Calculated properties

According to DFT-r2SCAN, V2GaSn (space group P-1) has a volume of 16.8 Å3/atom.

According to RPBE, Li2SO4·H2O (space group P21) has a volume of 11.6 Å3/atom. Experimentally, it has a volume of 10.33 Å³/atom (diffraction).

At the DFT-PBEsol level, FeRhIn6 (space group Pmn21) shows a volume of 21.1 Å3/atom.

At the DFT-r2SCAN level, NbCr (space group Pm-3m) shows a volume of 15.0 Å3/atom.